Calculated properties

HSE06 predicts that the Ti 2p3/2 core level of cubic CaTiO3 in Pm-3m has a binding energy relative to the valence band maximum of 455.42 eV.

r2SCAN predicts that NbKF6 in Fm-3m, #225 has a mean atomic volume of 23.3 Å^3/atom. Measurements on NbKF6 (P-4c2) find a volume of 16.85 Å³/atom (diffraction).